First-principles data

Calculations on monoclinic In5P2As3 (space group C2, No. 5) with GFN1-xTB (tight binding) (remark: without LO-TO splitting) yield an ω_max(Γ) of 335 cm⁻¹.

Calculations on orthorhombic BaN2H14B2 (space group Pnc2, No. 30) with r2SCAN+rVV10 (remark: has imaginary modes; without LO-TO splitting) yield an ω_max(Γ) of 3544 cm⁻¹.

With MACE-MPA-0+D3(BJ) (machine-learned potential), we obtain for tetragonal Ga2AgNaS4 (space group I-4, No. 82) (remark: without LO-TO splitting) an ω_max(Γ) of 358 cm⁻¹.

Calculations on γ-CuTi-type AgTi (+1.6% uniaxial strain along [110]) with PBEsol (remark: without LO-TO splitting) yield an ω_max(Γ) of 301 cm⁻¹.

With r2SCAN, we obtain for hexagonal yttrium(III) fluoride (space group P63cm, No. 185) (remark: has imaginary modes; without LO-TO splitting) an ω_max(Γ) of 484 cm⁻¹. In the lab, YF3 (Pnma) shows a highest zone-centre phonon of 514 cm⁻¹ (295 K, polarized Raman).

With r2SCAN, we obtain for olivine iron thiogermanate (remark: without LO-TO splitting) an ω_max(Γ) of 412 cm⁻¹.

With BEEF-vdW, we obtain for rhombohedral AgGeP (space group R3m, No. 160) (remark: without LO-TO splitting) an ω_max(Γ) of 403 cm⁻¹.

With MACE-MPA-0 (machine-learned potential), we obtain for CrRu5 (space group Cmmm) (remark: without LO-TO splitting) an ω_max(Γ) of 207 cm⁻¹.

With r2SCAN+rVV10, we obtain for triclinic AgBSe2 (space group P-1, No. 2) (remark: without LO-TO splitting) an ω_max(Γ) of 849 cm⁻¹.

Calculations on orthorhombic Mo2SiGe (space group Amm2, No. 38) with PET-OMAD-S (machine-learned potential) (remark: without LO-TO splitting) yield an ω_max(Γ) of 398 cm⁻¹.

Calculations on 1T-ZrS2 (space group P-3m1) with vdW-DF2 (remark: without LO-TO splitting) yield an ω_max(Γ) of 301 cm⁻¹. In experiments on it, the highest zone-centre phonon is 335 cm⁻¹ (Raman at room temperature).

Calculations on rhombohedral In4As3Sb (space group R3m, No. 160) (-1.5% biaxial strain in the (0001) plane) with PET-OMAD-S (machine-learned potential) (remark: without LO-TO splitting) yield an ω_max(Γ) of 215 cm⁻¹.

With PET-OMAD-S (machine-learned potential), we obtain for trigonal BiSrRbBr6 (space group P312, No. 149) (remark: without LO-TO splitting) an ω_max(Γ) of 157 cm⁻¹.

Calculations on tetragonal MgAgCsTe2 (space group I-4m2, No. 119) (+3% uniaxial strain along [100], other dimensions held) with PBEsol+D3(BJ)-ATM (remark: without LO-TO splitting) yield an ω_max(Γ) of 256 cm⁻¹.

With PET-OMAD-S (machine-learned potential), we obtain for TaGe2 (space group P6222) (remark: without LO-TO splitting) an ω_max(Γ) of 246 cm⁻¹.

Calculations on tetragonal Nb3Te2 (space group I4/mmm, No. 139) (-1% biaxial strain in the (001) plane) with HSE06+D3(BJ) (remark: without LO-TO splitting) yield an ω_max(Γ) of 290 cm⁻¹.

Calculations on Heusler TiMnCo2 with r2SCAN (remark: doubtful; without LO-TO splitting) yield an ω_max(Γ) of 260 cm⁻¹.

Calculations on monoclinic BiSbAlS4Cl (space group Cm, No. 8) with r2SCAN+D3(BJ) (remark: without LO-TO splitting) yield an ω_max(Γ) of 364 cm⁻¹.

Calculations on PbCd2SeTe2 (space group Cm) with LDA (remark: doubtful: it relaxed to a cell whose proportions differ from the given one's by over 8%; without LO-TO splitting) yield an ω_max(Γ) of 192 cm⁻¹.

With LDA, we obtain for tetragonal magnesium telluride (space group P42/mnm, No. 136) (at 4 GPa) (remark: without LO-TO splitting) an ω_max(Γ) of 198 cm⁻¹.

With HSE06, we obtain for monoclinic Al6WNbTi4 (space group C2/m, No. 12) (remark: without LO-TO splitting) an ω_max(Γ) of 343 cm⁻¹.

Calculations on Ge4S2SeTe (space group Cm) with PET-OMAD-S (machine-learned potential) (remark: without LO-TO splitting) yield an ω_max(Γ) of 253 cm⁻¹.

Calculations on tetragonal K3CsH4 (space group I4/mmm, No. 139) (+2.4% biaxial strain in the (001) plane) with r2SCAN (remark: without LO-TO splitting) yield an ω_max(Γ) of 716 cm⁻¹.

With r2SCAN, we obtain for BaPr2Sc2O7 (space group P42/mnm) (remark: without LO-TO splitting) an ω_max(Γ) of 710 cm⁻¹.

Calculations on orthorhombic AgLaSrSe3 (space group Cmcm, No. 63) with r2SCAN+rVV10 (remark: has imaginary modes; without LO-TO splitting) yield an ω_max(Γ) of 178 cm⁻¹.

With r2SCAN, we obtain for monoclinic Cu2F5 (space group C2/c, No. 15) (remark: without LO-TO splitting) an ω_max(Γ) of 560 cm⁻¹.

Calculations on cubic SnCd6O8 (space group Fm-3m, No. 225) with PBEsol (remark: without LO-TO splitting) yield an ω_max(Γ) of 528 cm⁻¹.

With r2SCAN, we obtain for orthorhombic calcium pyrotantalate (space group Cmc21, No. 36) (remark: without LO-TO splitting) an ω_max(Γ) of 877 cm⁻¹.

Calculations on beta′-arsenic(III) telluride with r2SCAN+rVV10 (remark: has imaginary modes; without LO-TO splitting) yield an ω_max(Γ) of 207 cm⁻¹. In experiments on As2Te3 (alpha, monoclinic, C2/m), the highest zone-centre phonon is 200 cm⁻¹ (powder, 300 K, Raman spectroscopy).

With Stillinger-Weber (force field), we obtain for rhombohedral Zn2Cd2SSe3 (space group R3m, No. 160) (remark: without LO-TO splitting) an ω_max(Γ) of 417 cm⁻¹.

Calculations on monoclinic ScAcK2Se4 (space group P2/m, No. 10) with r2SCAN (remark: without LO-TO splitting) yield an ω_max(Γ) of 219 cm⁻¹.

With MACE-MPA-0 (machine-learned potential), we obtain for tetragonal MnYGe (space group P4/nmm, No. 129) (remark: without LO-TO splitting) an ω_max(Γ) of 208 cm⁻¹.